First-principles data

As measured, PbHfO3 (Pbam) at ambient pressure has a volume of 13.97 Å³/atom (diffraction). We ran optB88-vdW on PbHfO3 (lead hafnate) [R3m] (external pressure of 10 GPa) and found that its atomic volume is 13.7 A^3/atom.